Computed values

| Crystal | Symmetry | Case | Functional | Remark | Result | measured |
|---|---|---|---|---|---|---|
| LiCaPO4 | P31c | - | DFT-r2SCAN | - | P 3p electron count per atom (filled states) 1.0; barycentre of the filled part of the P 3p band referenced to the valence band edge E_v -4.85 eV; O 2p electron count per atom (filled states) 5.2; barycentre of the filled part of the O 2p band referenced to the valence band edge E_v -2.57 eV | - |
| MgCdSi2As4 | I-4 | - | r2SCAN shifted to the HSE06 gap | - | static refractive index n(0) 3.10; high-frequency dielectric constant 9.60; n at 589 nm 3.65; zero-frequency electronic birefringence Δn(0) 0.005; birefringence at 589 nm 0.029; direct absorption edge (α = 1 μm⁻¹) 2.12 eV | - |
| monoclinic ordered PbZr0.8Ti0.2O3 | No. 8 | Yb replacing Pb, 2a site at (-0.0, 0, 0.41) | r2SCAN with HSE06 band edges | - | number of unpaired electrons in the +1 charge state 1; number of unpaired electrons in the 0 charge state 0.00; number of unpaired electrons in the -1 charge state 1; number of unpaired electrons in the -2 charge state 2 | - |
| SrIn2O4 | Fd-3m | - | DFT-HSE06 | - | calculated direct band gap 3.31 eV | SrIn2O4 (orthorhombic, Pnma): band gap = 3.67 eV (powder, diffuse reflectance) |
| tetragonal SiTe2 | No. 122 | - | r2SCAN and r2SCAN+rVV10 | - | max. EO coefficient r_ij 6.42 pm/V; maximum electro-optic figure of merit n³r 149 pm/V; largest n³r divided by the dielectric constant along the field 14.9 pm/V | - |
| cubic Ge3Sb4O12 | No. 220 | - | DFT-r2SCAN | - | wavenumber ν̃ of the most intense IR line 746 1/cm; integrated molar absorption coefficient of the strongest IR band 6159 km/mol; combined IR intensity of all vibrational modes 16595 km/mol; highest LO frequency of the IR-active modes 856 1/cm | - |
| post-perovskite NaZnF3 | No. 63 | - | DFT-r2SCAN | - | shear elastic modulus 31.8 GPa; Young's modulus E 83.4 GPa; Poisson ratio (ν) 0.31; density 4.28 g/cc; hydrostatic bulk modulus 72.5 GPa; universal anisotropy 0.70 | bulk modulus = 69.88 GPa (synchrotron X-ray diffraction in a diamond anvil cell) |
| AlVO4 | Cmcm | - | r2SCAN shifted to the HSE06 gap | - | static refractive index n(0) 2.05; high-frequency dielectric constant 4.18; n at 589 nm 2.10; zero-frequency electronic birefringence Δn(0) 0.085; birefringence at 589 nm 0.086; V-number 26 | - |
| P63/mmc Ti2AlN(10-10)/Pnma GeS(100) | - | - | r2SCAN+rVV10 | this method failed a lab check: work of separation | ideal work of separation 1.21 J m-2 | - |
| monoclinic Y3MnTe | No. 11 | - | r2SCAN+rVV10 | - | shear elastic modulus 31.7 GPa; Young's modulus E 80.2 GPa; Poisson ratio (ν) 0.27; density 5.51 g/cc; hydrostatic bulk modulus 57.1 GPa; universal anisotropy 0.33 | - |
| orthorhombic SrCa2CdF8 | No. 47 | - | DFT-r2SCAN | - | electric field gradient (EFG) V_zz at strontium nuclei -1.02 ×10²¹ V/m²; EFG asymmetry (Sr) 0.81; Sr quadrupolar coupling magnitude 7.54 MHz; highest ν_NQR(Sr) 1.19 MHz; electric field gradient (EFG) V_zz at calcium nuclei 0.28 ×10²¹ V/m²; EFG asymmetry (Ca) 0.82 | - |
| tetragonal LaAgNb2O7 | No. 119 | - | DFT-r2SCAN | - | stiffness coefficient c11 270 GPa; stiffness coefficient c12 34.5 GPa; stiffness coefficient c13 77.1 GPa; stiffness coefficient c33 119 GPa; stiffness coefficient c44 6.8 GPa; stiffness coefficient c66 61.4 GPa | - |
| trigonal Mg3Ge2O5(OH)4 | No. 157 | - | r2SCAN+rVV10 | - | energy above hull (E_hull) 0.0 meV atom⁻¹; cohesion energy 4.75 eV per atom; density 3.26 g/cc | - |
| cubic TiPtSi | No. 216 | - | DFT-HSE06 | - | calculated E_g^dir 2.666 eV | - |
| tetragonal Hf2Pd2AlSb | No. 122 | - | DFT-r2SCAN | - | energy above hull (E_hull) 0.0 meV atom⁻¹; cohesion energy 5.28 eV per atom; density 9.80 g/cc; formation energy per atom including spin-orbit coupling -0.765 eV per atom | - |
| hexagonal CaGaAl | No. 187 | - | DFT-r2SCAN | - | average net Bader charge per Ca atom 1.36 e; average net Bader charge per Ga atom -2.01 e; average net Bader charge per Al atom 0.65 e | - |
| tetragonal SrRhGe3 | No. 107 | - | DFT-r2SCAN | - | average on-site force constant of Sr 75 N/m; average on-site force constant of Rh 181 N/m; average on-site force constant of Ge 102 N/m | - |
| α-Co2Si | - | - | DFT-r2SCAN | - | V/N 10.4 Å^3/atom | volume = 10.89 Å³/atom (diffraction) |
| PtI2Cl2 | Cmmm | - | r2SCAN+rVV10 | - | density of states effective mass for electrons 1.1 m0; electron effective density of states (Nc) at 300 K 2.9e+19 cm^-3; ΔE to next CB 0.54 eV; effective mass of holes 1.5 m0; density of states effective mass of holes 1.8 m0; valence band effective density of states N_v at 300 K 6.1e+19 cm^-3 | - |
| Pd4Pt5Zn2 | C2/m | - | DFT-r2SCAN | - | stiffness coefficient c46 15.7 GPa | - |
| orthorhombic YWO4 | No. 65 | biaxially strained by -2% in the (001) plane | DFT-r2SCAN | - | wavenumber of the lowest-lying optical phonon at the Brillouin zone centre (negative if imaginary) -65.68 1/cm | - |
| orthorhombic Ba3Au2Al2 | No. 71 | - | DFT-r2SCAN | - | imaginary part of the dielectric constant due to interband transitions at 0.5 eV 45; imaginary part of the dielectric constant due to interband transitions at 0.75 eV 35; imaginary part of the dielectric constant due to interband transitions at 1 eV 31; imaginary part of the dielectric constant due to interband transitions at 1.25 eV 24; imaginary part of the dielectric constant due to interband transitions at 1.5 eV 20; imaginary part of the dielectric constant due to interband transitions at 2 eV 13 | - |
| cubic Ta2WRu | No. 225 | - | DFT-r2SCAN | - | bulk elastic modulus 268 GPa | - |
| SmBi2O4I | P4/mmm | at 600 K | DFT-r2SCAN | - | κ_L,a 3.6 W/mK; b-direction phonon thermal conductivity k_ph 3.6 W/mK; c-axis lattice thermal conductivity 0.65 W/mK | - |